Simulation summary

According to GGA-PBEsol, Ga$_{2}$NP (R3m) (+3% equibiaxial strain in (0001), other strain components zero) has a frequency of the lowest Γ-point optical mode (negative values denote imaginary frequencies) of 68.37 cm⁻¹.

According to HSE06 with spin–orbit coupling, electrons in Li2Sr6Cr2ON8 (P-1) has a maximum power factor divided by relaxation time at 300 K of 7.7 ×10¹⁰ W/(m K² s), a maximum power factor divided by relaxation time at 600 K of 18 ×10¹⁰ W/(m K² s) and a maximum power factor divided by relaxation time at 900 K of 24 ×10¹⁰ W/(m K² s).

At the r²SCAN+U level, MgMnO$_{3}$ (R$\bar{3}$) shows a calculated density of 4.37 g/cm^3 and an E$_{compound}$ − E$_{competing}$ phases of -5 meV/atom.

At the r²SCAN level, Sr$_{2}$Pd$_{2}$ZnGa (Ibam) shows a ρλ figure of merit along the worst transport axis of 62.0 ×10⁻¹⁶ Ω m².

According to r²SCAN, Sc$_{2}$CoNi (Fm$\bar{3}$m) has a mean Bader atomic volume of scandium of 10.8 Å^3, a mean Bader atomic volume of cobalt of 20.5 Å^3 and a mean Bader atomic volume of nickel of 20.9 Å^3.

At the r²SCAN with spin–orbit coupling level, free holes in ZnRh$_{2}$Se$_{4}$ (Fd$\bar{3}$m) (remark: The undoped crystal's own electrons and holes change the coefficient by 10 μV/K or more up to 10¹⁹ per cm³ at 600 K and up to 10²⁰ at 900 K, and the second set's often at heavier doping and lower temperature too. Those values, of which some even have their sign reversed, hang on the gap, and on giving electrons and holes the same relaxation time. r2SCAN usually makes a gap too narrow. HSE06 gives these bands a gap of 1.17 eV) shows an absolute Seebeck coefficient S(T = 900 K) at doping level N = 1e+18 cm⁻³ of -323 μV/K, an absolute Seebeck coefficient S(T = 900 K) at doping level N = 1e+19 cm⁻³ of -263 μV/K, an absolute Seebeck coefficient S(T = 900 K) at doping level N = 1e+20 cm⁻³ of 272 μV/K and an absolute Seebeck coefficient S(T = 900 K) at doping level N = 1e+21 cm⁻³ of 205 μV/K.

At the r²SCAN level, AgAl(SeO$_{3}$)$_{2}$ (Pna2$_{1}$) shows a conduction-band effective mass of 1.20 m_0.

According to HSE, Tl$_{2}$NbBr$_{6}$ (P2$_{1}$/c) has a largest sphere-integrated Nb moment magnitude of 0.69 Bohr magnetons.

At the r²SCAN+rVV10 level, C$_{9}$H$_{24}$CoNP$_{2}$S (P$\bar{1}$) shows an E$_{f}$ of -0.2 eV/atom.

When GaTe (C2/m) is measured, the band gap is 1.79 eV (roughly, extrapolated from 10 K, by photoreflectance, on a single crystal). At the HISS level, rock-salt GaTe (Fm-3m) (at 4 GPa) shows a theoretical electronic band gap of 0.0 eV.

At the r²SCAN+rVV10 level, NpPuTe$_{6}$ (Amm2) shows a Te–Te nearest-neighbor distance of 3.09 Å, a d$_{NN}$(Pu–Te) of 3.20 Å and a d$_{NN}$(Np–Te) of 3.21 Å.

At the r²SCAN+rVV10 level, C$_{12}$H$_{10}$O$_{16}$Tb$_{2}$ (P$\bar{1}$) shows a m$_{h}$* (5° from a) of 1.9 m_0 and an effective mass of holes at an angle of 11° to [111] of 8.2 m_0.